Computed values

When Ag8Se in Cmmm is calculated with r2SCAN+rVV10, the volume per atom is 18.3 Å3/atom.
We ran r2SCAN meta-GGA on NiRh2Zn in P4/mmm and found that its volume per atom is 12.8 Å3/atom.
We ran r2SCAN+rVV10 on LiEuPSe4 in Ama2 and found that its volume per atom is 25.1 Å3/atom.
When CaAuAl6 in P4/mmm is calculated with r2SCAN meta-GGA, the volume per atom is 19.8 Å3/atom.
We ran r2SCAN0 on Sr2Ge3O8 in C2/m and found that its volume per atom is 12.4 Å3/atom.
When Ga2O3 in P63/mmc is calculated with GFN1-xTB (tight binding), the volume per atom is 10.9 Å3/atom. Measurements on Ga2O3 (C2/m) find a volume of 10.44 Å³/atom (273 K, diffraction).
When Hg2SeTe in R3m (+1.5% biaxial strain in the (11-20) plane) is calculated with HISS, the volume per atom is 32.2 Å3/atom.
We ran r2SCAN meta-GGA on CsRhS2 in R3m and found that its volume per atom is 22.5 Å3/atom.
When Y2PtGa8 in P4/mmm is calculated with r2SCAN meta-GGA, the volume per atom is 18.7 Å3/atom.
When anti-CdI2-type dititanium oxide in P-3m1 (+2% [1-100] uniaxial strain) is calculated with OFR2, the volume per atom is 12.1 Å3/atom.
When Lu6In3PN2 in C2/m is calculated with HSE12s, the volume per atom is 21.3 Å3/atom.
When ordered Ga0.2Al0.8N in I-4 (under 2.5 GPa) is calculated with DFT (PBEsol), the volume per atom is 10.5 Å3/atom.
We ran HSE06 hybrid DFT on monoclinic nickel tungstate (+1.5% [010] uniaxial strain) and found that its volume per atom is 10.8 Å3/atom. In experiments on unstrained NiWO4 (P2/c), the volume is 10.65 Å³/atom (diffraction).
When ThIn3 in Pm-3m is calculated with r2SCAN meta-GGA, the volume per atom is 26.4 Å3/atom. As measured, it has a volume of 30.51 Å³/atom (diffraction).
When VPd2NiGe2 in P21/m is calculated with PET-OMat-S (machine-learned potential), the volume per atom is 14.4 Å3/atom.
When trigonal Se in P3121 is calculated with PBEsol+D3(BJ) (remark: doubtful: it relaxed to a cell whose proportions differ from the given one's by over 8%), the volume per atom is 22.2 Å3/atom. As measured, Se (P3121) has a volume of 27.26 Å³/atom (diffraction).
We ran DFT (PBEsol) on cubic perovskite cesium magnesium fluoride (I4/mcm symmetry prior to optimization) and found that its volume per atom is 14.6 Å3/atom.
When TaCr2MnO8 in Cm is calculated with DFT (PBEsol), the volume per atom is 11.6 Å3/atom.
When Ba9Sr4Ca2 in P-3m1 is calculated with r2SCAN meta-GGA, the volume per atom is 60.8 Å3/atom.
We ran r2SCAN meta-GGA on Sc3Mg2Al in P4/mmm and found that its volume per atom is 21.8 Å3/atom.
We ran r2SCAN meta-GGA on CaMo in P21/m and found that its volume per atom is 29.2 Å3/atom.
When Zr2TaRu6Zn3 in Cmmm is calculated with HSE06 hybrid DFT, the volume per atom is 15.0 Å3/atom.
We ran r2SCAN+rVV10 on Ga2Te in P-3m1 and found that its volume per atom is 27.6 Å3/atom.
When CsMgBeCl5 in P1 is calculated with HSE06 hybrid DFT, the volume per atom is 30.8 Å3/atom.